Reported measurements

According to lab measurements, La2C3 (Pu2C3 type, I-43d, 40 atoms per cell) has a cell volume V of 685.8 Å³.
According to lab measurements, Zn4B6SO12 (I-43m, Z = 2, 40 K, diffraction) has a cell volume V of 445 Å³.
In the laboratory, VCoC2N3F5 (Imma, Z = 4, 296 K, diffraction) shows a cell volume V of 639.3 Å³.
In the laboratory, CoC12O10N10H12S2 (P-1, 47 atoms per cell, 293 K, diffraction) shows a cell volume V of 525.1 Å³.
In the laboratory, TiMn2 (MgZn2 type (C14), P63/mmc, 12 atoms per cell) shows a cell volume V of 157.9 Å³.
In the laboratory, CaGa2Se4 (Fddd, 224 atoms per cell, diffraction) shows a cell volume V of 5599 Å³.
According to lab measurements, GdI2 (P63/mmc, 6 atoms per cell, x-ray powder diffraction) has a cell volume V of 216.6 Å³.
In the laboratory, Cr5Ge3 (D8_m (W5Si3 type), I4/mcm, 32 atoms per cell) shows a cell volume V of 423.5 Å³.